MoLa3Sb5 [P6_3/mcm] (without spin polarization) was studied in r2SCAN+rVV10, where its formation enthalpy equals -0.92 eV/atom.
Experimentally, NaHF2 (R-3m) has a formation enthalpy of -920.5 kJ/mol (298.15 K, evaluated thermochemical table). NaHF2 [R-3m] was studied in DFT-PBE, where its formation enthalpy equals -2.25 eV/atom.
Al3As2Sb [I-4m2] was studied in DFT (LDA), where its formation enthalpy equals -0.34 eV/atom.
Ti2MgNH [P3m1] was studied in DFT (r2SCAN), where its formation enthalpy equals -0.85 eV/atom.
TiHfSrBaO6 [Pmm2] was studied in DFT (r2SCAN), where its formation enthalpy equals -3.53 eV/atom.
Within hybrid DFT (HSE06), Mg2CuLi3Se4 [I-42m] is found to have a formation enthalpy of -1.18 eV/atom.
KLaFeC6N6 [P-31c] was studied in DFT (r2SCAN), where its formation enthalpy equals -0.33 eV/atom.
PdF4 [Fdd2] was studied in DFT (r2SCAN), where its formation enthalpy equals -1.36 eV/atom.
GaZn3Lu [I4mm] was studied in DFT (r2SCAN), where its formation enthalpy equals -0.38 eV/atom.
Experiment gives Mo3Ge (Pm-3n) a formation enthalpy of -21 kJ/mol. Within DFT (r2SCAN), A15 Mo3Ge [Pm-3n] is found to have a formation enthalpy of -0.16 eV/atom.
GaTi3B2 [Pmmm] was studied in DFT (r2SCAN), where its formation enthalpy equals -0.74 eV/atom.
Within r2SCANh, GaPdO2 [R-3m] is found to have a formation enthalpy of -1.46 eV/atom.
Within DFT (r2SCAN), Ca4FeCo(CN)4 [C2/m] is found to have a formation enthalpy of -0.53 eV/atom.
Within r2SCAN+U, Mn2Cs7F11 [Cmmm] is found to have a formation enthalpy of -2.91 eV/atom.
VLiOF [P4/mmm] was studied in DFT (r2SCAN), where its formation enthalpy equals -2.54 eV/atom.
Pb3CaSe4 [Pm-3m] was studied in DFT (r2SCAN) (remark: doubtful: it includes the strain energy of another functional's geometry), where its formation enthalpy equals -1.09 eV/atom.
AlCaLiF6 [P-31c] was studied in PBE0, where its formation enthalpy equals -3.75 eV/atom.
Within DFT (r2SCAN), CsRbPo2O5 [Amm2] is found to have a formation enthalpy of -1.29 eV/atom.
Within rev-vdW-DF2, GaScN2 [P3m1] is found to have a formation enthalpy of -1.13 eV/atom.
Within HSE06+D3, AuKTe [P6_3/mmc] is found to have a formation enthalpy of -0.71 eV/atom.
Within DFT-PBEsol, PbPd [Pm-3m] is found to have a formation enthalpy of -0.15 eV/atom.
ThCr2Si2-type Ir2YSi2 was studied in DFT-PBE, where its formation enthalpy equals -1.07 eV/atom.
Within DFT (r2SCAN), ZrZnInAl [P4/mmm] is found to have a formation enthalpy of -0.43 eV/atom.
Within DFT (r2SCAN), ZnPt2Mg [P4/mmm] is found to have a formation enthalpy of -0.78 eV/atom.